Calculated properties

r²SCAN+rVV10 run on Fr2BiH (I4mm) finished: magnetic moment = 0.00 μB/atom
DFT (r2SCAN) run on Ba2Mg3O5 (Cmcm) finished: magnetic moment = 0.00 μB/atom
DFT (r2SCAN) run on Bi2CuO6Pd (P21/c) finished: magnetic moment = 0.00 μB/atom
DFT (r2SCAN) run on In3NpF7 (Cm) finished: magnetic moment = 0.27 μB/atom
r²SCAN+U run on I8NaNpSn2 (P2/m) finished: magnetic moment = 0.33 μB/atom
r²SCAN+U+rVV10 run on K2NaCu2Br6 (C2/m) finished: magnetic moment = 0.00 μB/atom
r²SCAN+U run on NpO4U (R-3m) finished: magnetic moment = 0.83 μB/atom
r²SCAN+U run on Fe2LuO4 (R-3m) (remark: in its own antiferromagnetic order) finished: magnetic moment = 0.00 μB/atom [expt.: net moment 0.414 μB/atom (a saturated moment, from the magnetisation)]
r²SCAN+rVV10 run on Po3Se4 (P2/c) finished: magnetic moment = 0.00 μB/atom
DFT (r2SCAN) run on AsCuHfSi (P4/nmm) finished: magnetic moment = 0.00 μB/atom
rev-vdW-DF2 run on 2H-MoTe2 finished: magnetic moment = 0.00 μB/atom
DFT (r2SCAN) run on Co3NiTi4 (R-3m) finished: magnetic moment = 0.15 μB/atom
DFT (PBEsol) run on ScSi2Y2 (P4/mbm) finished: magnetic moment = 0.00 μB/atom
r²SCAN+rVV10 run on B2Fe5Ge (I4/mcm) finished: magnetic moment = 1.46 μB/atom
DFT (r2SCAN) run on CCrGaMo (P63mc) finished: magnetic moment = 0.00 μB/atom
r²SCAN+U run on TlFeF3 (Cmmm) finished: magnetic moment = 0.00 μB/atom
revPBE+D3 run on skutterudite CeOs4P12 finished: magnetic moment = 0.00 μB/atom
DFT (r2SCAN) run on CePdSn (P-62m) finished: magnetic moment = 0.00 μB/atom
r²SCAN+rVV10 run on C2H7GdO8S (P-1) finished: magnetic moment = 0.37 μB/atom
r²SCAN+rVV10 run on Cu2Te2Y5 (Cmce) (remark: the magnetic order is undecided) finished: magnetic moment = 0.08 μB/atom
DFT (r2SCAN) run on Au2Se2Y7 (Imm2) finished: magnetic moment = 0.25 μB/atom
DFT (r2SCAN) run on Cd4Mg2NaTe8Y (P-3m1) finished: magnetic moment = 0.00 μB/atom
DFT (PBEsol) run on UCu2Si2 (P4/nmm) finished: magnetic moment = 0.43 μB/atom [expt.: UCu2Si2 (I4/mmm): saturation moment per atom 0.31 μB (single crystal, 4.2 K, magnetisation)]
DFT (r2SCAN) run on ScGa (Cmcm) (remark: the magnetic order is undecided) finished: magnetic moment = 0.10 μB/atom
r²SCAN+rVV10 run on As2Mg (Pna21) finished: magnetic moment = 0.00 μB/atom
DFT (r2SCAN) run on V6WY (P-1) finished: magnetic moment = 0.00 μB/atom
DFT (r2SCAN) run on B2FeMo2 (P4/mbm), +2.4% biaxial strain in (110), no Poisson relaxation finished: magnetic moment = 0.50 μB/atom
DFT (r2SCAN) run on ScGaBr (P-3m1) finished: magnetic moment = 0.00 μB/atom
r²SCAN+rVV10 run on AgMo7Se11Te3 (R3) finished: magnetic moment = 0.00 μB/atom
PBEsol+SOC run on GaMn2Ta (P4/mmm) finished: magnetic moment = 0.60 μB/atom
DFT (r2SCAN) run on AgRh5S8 (F-43m) finished: magnetic moment = 0.14 μB/atom
rev-vdW-DF2 run on BiHf (Cmcm) finished: magnetic moment = 0.00 μB/atom